First-principles data

Calculations on Ba2La2Cu2Ti2O11 (P4/mmm, No. 123) with r2SCAN yield a shear modulus G of 82 GPa and a Young's modulus (Y) of 208 GPa.
With r2SCAN+rVV10, we obtain for C16H12MnN8 (C2/c, No. 15) a shear modulus G of 3.9 GPa, a Young's modulus (Y) of 10.6 GPa, a lateral contraction ratio ν of 0.37, a mass density of 1.50 g/cc, a K of 8.9 GPa and a universal anisotropy index (5G_V/GR + KV/KR − 6) of 5.7.
Calculations on Al4SiC4 (Pnma) with r2SCAN yield a shear modulus G of 135 GPa and a Young's modulus (Y) of 324 GPa.
With r2SCAN, we obtain for Fe2O3 (Pbca) a shear modulus G of 85 GPa and a Young's modulus (Y) of 223 GPa. Experimentally, Fe2O3 (hematite, R-3c) has a shear modulus of 91 GPa (298 K, isotropic average) and a Young's modulus of 275 GPa.
Calculations on HfTiO4 (P-1, No. 2) with r2SCAN yield a shear modulus G of 75.3 GPa, a Young's modulus (Y) of 199 GPa, a lateral contraction ratio ν of 0.32, a mass density of 7.40 g/cc, a K of 168 GPa and a universal anisotropy index (5G_V/GR + KV/KR − 6) of 2.1. Experimentally, HfTiO4 (Pbcn) has a density of 7.21 g/cm³. Experimentally, HfTiO4 (columbite-type (alpha-PbO2), disordered cations, Pbcn) has a bulk modulus of 147 GPa (ceramic, 300 K, high-pressure x-ray diffraction).
Calculations on BaZn(CN2)2 (Pbca) with r2SCAN yield a shear modulus G of 20.7 GPa, a Young's modulus (Y) of 54.3 GPa, a lateral contraction ratio ν of 0.31, a mass density of 3.84 g/cc, a K of 45.2 GPa and a universal anisotropy index (5G_V/GR + KV/KR − 6) of 0.65.
With r2SCAN, we obtain for Ba2RhCuGa6 (R-3m, No. 166) a shear modulus G of 33.0 GPa, a Young's modulus (Y) of 85.2 GPa, a lateral contraction ratio ν of 0.29, a mass density of 6.49 g/cc, a K of 67.4 GPa and a universal anisotropy index (5G_V/GR + KV/KR − 6) of 1.1.
With r2SCAN, we obtain for Mg6AgAl (I4/mmm, No. 139) a shear modulus G of 19.0 GPa, a Young's modulus (Y) of 50.3 GPa, a lateral contraction ratio ν of 0.32, a mass density of 2.83 g/cc, a K of 47.1 GPa and a universal anisotropy index (5G_V/GR + KV/KR − 6) of 3.6.
Calculations on La2RuPt (P4/mmm, No. 123) with r2SCAN yield a shear modulus G of 22.2 GPa, a Young's modulus (Y) of 61.8 GPa, a lateral contraction ratio ν of 0.39, a mass density of 10.2 g/cc, a K of 95.4 GPa and a universal anisotropy index (5G_V/GR + KV/KR − 6) of 2.5.
With r2SCAN+rVV10, we obtain for BaMnSnS4 (Fdd2, No. 43) a shear modulus G of 17.0 GPa, a Young's modulus (Y) of 44.3 GPa, a lateral contraction ratio ν of 0.30, a mass density of 3.85 g/cc, a K of 36.5 GPa and a universal anisotropy index (5G_V/GR + KV/KR − 6) of 0.29. Measurements on it find a density of 3.81 g/cm³ (orthorhombic, X-ray density).
With r2SCAN, we obtain for V3P (P42/n, No. 86) a shear modulus G of 98.8 GPa, a Young's modulus (Y) of 257 GPa, a lateral contraction ratio ν of 0.30, a mass density of 5.99 g/cc, a K of 214 GPa and a universal anisotropy index (5G_V/GR + KV/KR − 6) of 0.71.
With r2SCAN, we obtain for LaRhF6 (R-3, No. 148) a shear modulus G of 11.0 GPa, a Young's modulus (Y) of 27.3 GPa, a lateral contraction ratio ν of 0.24, a mass density of 4.77 g/cc, a K of 15.8 GPa and a universal anisotropy index (5G_V/GR + KV/KR − 6) of 11.
With r2SCAN, we obtain for Mo4Rh5Zn (P4/mmm) a shear modulus G of 138 GPa, a Young's modulus (Y) of 353 GPa, a lateral contraction ratio ν of 0.28, a mass density of 11.2 g/cc, a K of 265 GPa and a universal anisotropy index (5G_V/GR + KV/KR − 6) of 0.60.
With r2SCAN+rVV10, we obtain for La2O2Se (P-3m1, No. 164) a shear modulus G of 52 GPa and a Young's modulus (Y) of 133 GPa.
Calculations on Cr2Al (P-3m1, No. 164) with r2SCAN yield a shear modulus G of 107 GPa, a Young's modulus (Y) of 241 GPa, a lateral contraction ratio ν of 0.13, a mass density of 5.39 g/cc, a K of 109 GPa and a universal anisotropy index (5G_V/GR + KV/KR − 6) of 0.88. In experiments on Cr2Al (I4/mmm), the density is 5.633 g/cm³ (X-ray).
With r2SCAN, we obtain for Ca2Pd2Sn (C2/c) a shear modulus G of 25 GPa and a Young's modulus (Y) of 65 GPa.
Calculations on FePt4Ag (P4/mmm, No. 123) with r2SCAN yield a shear modulus G of 67.7 GPa, a Young's modulus (Y) of 184 GPa, a lateral contraction ratio ν of 0.36, a mass density of 17.3 g/cc, a K of 213 GPa and a universal anisotropy index (5G_V/GR + KV/KR − 6) of 0.92.
With r2SCAN, we obtain for CaRuCuGe2 (I-4m2, No. 119) a shear modulus G of 46.8 GPa, a Young's modulus (Y) of 121 GPa, a lateral contraction ratio ν of 0.29, a mass density of 6.62 g/cc, a K of 98.3 GPa and a universal anisotropy index (5G_V/GR + KV/KR − 6) of 0.30.
Calculations on frolovite (Ca[B(OH)4]2) with r2SCAN+rVV10 yield a shear modulus G of 29.0 GPa, a Young's modulus (Y) of 73.0 GPa, a lateral contraction ratio ν of 0.26, a mass density of 2.31 g/cc, a K of 49.0 GPa and a universal anisotropy index (5G_V/GR + KV/KR − 6) of 0.78. In the lab, it shows a density of 2.14 g/cm³ (frolovite).
Calculations on Pd4SnSe8 (F-43m, No. 216) with r2SCAN yield a shear modulus G of 11.3 GPa, a Young's modulus (Y) of 31.4 GPa, a lateral contraction ratio ν of 0.39, a mass density of 6.26 g/cc, a K of 46.5 GPa and a universal anisotropy index (5G_V/GR + KV/KR − 6) of 2.2.
With r2SCAN, we obtain for Ti6IrTe2 (P-62m) a shear modulus G of 60.0 GPa, a Young's modulus (Y) of 157 GPa, a lateral contraction ratio ν of 0.31, a mass density of 7.56 g/cc, a K of 134 GPa and a universal anisotropy index (5G_V/GR + KV/KR − 6) of 0.12.
Calculations on Mg3ZrZn4 (P4/mmm) with r2SCAN yield a shear modulus G of 46.0 GPa, a Young's modulus (Y) of 114 GPa, a lateral contraction ratio ν of 0.24, a mass density of 5.09 g/cc, a K of 71.6 GPa and a universal anisotropy index (5G_V/GR + KV/KR − 6) of 0.92.
With r2SCAN, we obtain for Ca2SeS (P4/mmm, No. 123) a shear modulus G of 39.3 GPa, a Young's modulus (Y) of 95.7 GPa, a lateral contraction ratio ν of 0.22, a mass density of 3.22 g/cc, a K of 56.2 GPa and a universal anisotropy index (5G_V/GR + KV/KR − 6) of 0.26.
Calculations on ScAg2Al (Fm-3m, No. 225) with r2SCAN yield a shear modulus G of 33 GPa and a Young's modulus (Y) of 90 GPa.